Simulation summary

DFT (PBEsol) run on RhPt3Zn4 in P4/mmm, +1.5% shear strain between [100] and [001] finished: lowest optical phonon at the zone centre (negative if imaginary) = 69.23 cm⁻¹
DFT (PBEsol) run on InGa₂AlN₂Sb₂ in Pm finished: lowest optical phonon at the zone centre (negative if imaginary) = 36.13 cm⁻¹
DFT (PBEsol) run on Nb₃Ru₄Cu in I4/mmm finished: lowest optical phonon at the zone centre (negative if imaginary) = 81.04 cm⁻¹
MACE-MPA-0 (machine-learned potential) run on YScTa₂O₈ in I-4 finished: lowest optical phonon at the zone centre (negative if imaginary) = 58.80 cm⁻¹
HSE06+D3(BJ) run on Sc₂SiGeS₆ in R3 finished: lowest optical phonon at the zone centre (negative if imaginary) = 108.2 cm⁻¹
DFT (PBEsol) run on V2MoO8 in Cmm2, +2% biaxial strain in the (001) plane finished: lowest optical phonon at the zone centre (negative if imaginary) = -192.4 cm⁻¹
PET-OMat-S (machine-learned potential) run on Mg₄ZnGa in I422 finished: lowest optical phonon at the zone centre (negative if imaginary) = 98.03 cm⁻¹
DFT (PBEsol) run on silver aluminum disulfide in P-4m2, pressurized to 0.5 GPa finished: lowest optical phonon at the zone centre (negative if imaginary) = 64.07 cm⁻¹, mean electronic relative permittivity = 6.146, long-wavelength refractive index (mean over directions) = 2.479, birefringence (extraordinary less ordinary index) = 0.136; vs experiment: AgAlS2 (chalcopyrite, I-42d) at ambient pressure: refractive index 2.3
PET-OMAD-S (machine-learned potential) run on Sb₃Te₂ in R-3m (remark: doubtful: it relaxed to a cell whose proportions differ from the given one's by over 8%) finished: lowest optical phonon at the zone centre (negative if imaginary) = 47.91 cm⁻¹
DFT (PBEsol) run on Mn₂InGe in I4mm finished: lowest optical phonon at the zone centre (negative if imaginary) = 87.16 cm⁻¹
r2SCAN meta-GGA run on Cd₂Hg₂ZnSe₅ in Cm finished: lowest optical phonon at the zone centre (negative if imaginary) = 19.92 cm⁻¹
r2SCAN meta-GGA run on Sc₃Al₂N₅ in I4/mmm finished: lowest optical phonon at the zone centre (negative if imaginary) = 83.40 cm⁻¹
DFT (PBEsol) run on ZrSnS4 in I-4 finished: lowest optical phonon at the zone centre (negative if imaginary) = 58.64 cm⁻¹, mean electronic relative permittivity = 6.136, long-wavelength refractive index (mean over directions) = 2.477
PET-OMAD-S (machine-learned potential) run on AlAgCu₄ in F-43m finished: lowest optical phonon at the zone centre (negative if imaginary) = 36.85 cm⁻¹
HSE06 hybrid DFT run on Ti6HfAl in P-6m2, +0.5% biaxial strain in the (0001) plane finished: lowest optical phonon at the zone centre (negative if imaginary) = -78.43 cm⁻¹
DFT (PBEsol) run on C40 chromium disilicide in P6₂22, pressurized to 5 GPa finished: lowest optical phonon at the zone centre (negative if imaginary) = 208.0 cm⁻¹, mean lattice thermal conductivity at 300 K = 28.79 W/(m K), lattice thermal conductivity across the c axis at 300 K = 26.26 W/(m K), lattice thermal conductivity along the c axis at 300 K = 33.87 W/(m K), mean lattice thermal conductivity at 300 K with a single isotope of each element = 30.57 W/(m K); vs experiment: CrSi2 (P6222) at ambient pressure: thermal conductivity 6.28 W/(m K), thermal conductivity 10.5 W/(m K) (single crystal, in the basal plane, 300 K, less the electrons' part), thermal conductivity 14.5 W/(m K) (single crystal, along c, 300 K, less the electrons' part)